Q: What does r2SCAN meta-GGA give for RhAsO4 (I4_1md)?
A: The density is 6.70 g/cm³, the energy above competing phases is -7 meV/atom and the cohesive energy is 4.39 eV/atom.

Task: estimate the r2SCANh result for pyrite-type SnO2 (Pa-3).
Answer: volume 10.9 Å³ per atom
Experiment gives SnO2 (P42/mnm) a volume of 11.92 Å³/atom (diffraction).